First-principles data

According to PBE0@PBE, antifluorite sodium oxide (at 5 GPa) has a calculated electronic band gap of 4.58 eV. At the r2SCAN+rVV10 level, Li2SrCu2P2 (R-3m) shows a calculated electronic band gap of 0.00 eV. According to MS2, CsCl-type LiHg (Pm-3m) has a calculated electronic band gap of 0.00 eV. According to r2SCAN+U, LiNi2CrO4 (Cmmm) has a calculated electronic band gap of 3.24 eV. According to G0W0 with spin-orbit coupling, GaSi3P (Cc) has a calculated electronic band gap of 1.35 eV. At the GGA-PBE level, InAlN2 (P3m1) (+1.6% biaxial strain in the (0001) plane) shows a calculated electronic band gap of 0.92 eV. In experiments on Al0.5In0.5N (alloy, wurtzite, P63mc), the optical gap is 2.56 eV (film, sputtered on sapphire, degenerate n-type 10^20-10^21 cm-3, Burstein-Moss shifted). At the LDA level, the (11-20) face of Hg5SSe4 (R3m) (6.5 Å film) shows a calculated electronic band gap of 0.66 eV. At the HSE level, Ho(IO3)3 (R-3) (remark: 4f levels left out) shows a calculated electronic band gap of 5.45 eV. According to HSE, Be2BrCl3 (P21) has a calculated electronic band gap of 7.25 eV. At the r2SCAN+rVV10 level, cubic distrontium silicide (Fm-3m) shows a calculated electronic band gap of 0.49 eV. At the HSE06 with spin-orbit coupling level, defect chalcopyrite CdIn2Te4 (I-4) shows a calculated electronic band gap of 1.36 eV. When it is measured, the band gap is 1.26 eV. At the GW (G₀W₀@LDA) level, 2H-SnS2 (P-3m1) (-1.5% biaxial strain in the (0001) plane, other dimensions held) shows a calculated electronic band gap of 2.08 eV. In experiments on unstrained SnS2 (berndtite, P-3m1), the band gap is 2.1 eV. According to PBE0@PBE, TaNbO5 (P21/m) (-1.2% uniaxial strain along [010]) has a calculated electronic band gap of 4.55 eV. At the WC level, LiNbO2 (P63/mmc) (-0.75% biaxial strain in the (0001) plane) shows a calculated electronic band gap of 1.72 eV. At the HSE06@PBE level, pyrite-type platinum diphosphide shows a calculated electronic band gap of 1.67 eV. According to HSE, Nb3TeCl7 (P3m1) has a calculated electronic band gap of 1.58 eV. According to HSE, Th3Bi4 (I-43d) has a calculated electronic band gap of 0.26 eV. According to PBE0@PBE, Hf2SnSiO8 (Cmm2) has a calculated electronic band gap of 5.59 eV. At the MS2 level, LaFe2AsN (Cmcm) (+2% biaxial strain in the (100) plane) shows a calculated electronic band gap of 0.00 eV. At the r2SCAN+rVV10 level, KNi2P2 (I4/mmm) shows a calculated electronic band gap of 0.00 eV. According to HSE, Tl2HgO2 (P-3m1) has a calculated electronic band gap of 2.13 eV. According to GW (G₀W₀@PBE), 6H-silicon carbide (P63mc) (started as P63mc (form 1)) has a calculated electronic band gap of 2.87 eV. Experimentally, it has a band gap of 3.0 eV (6H, indirect). According to HSE, K2NaBF6 (Fm-3m) has a calculated electronic band gap of 9.20 eV. According to r²SCAN, NbWC (Pmn21) (on the lattice of VWC) has a calculated electronic band gap of 0.00 eV.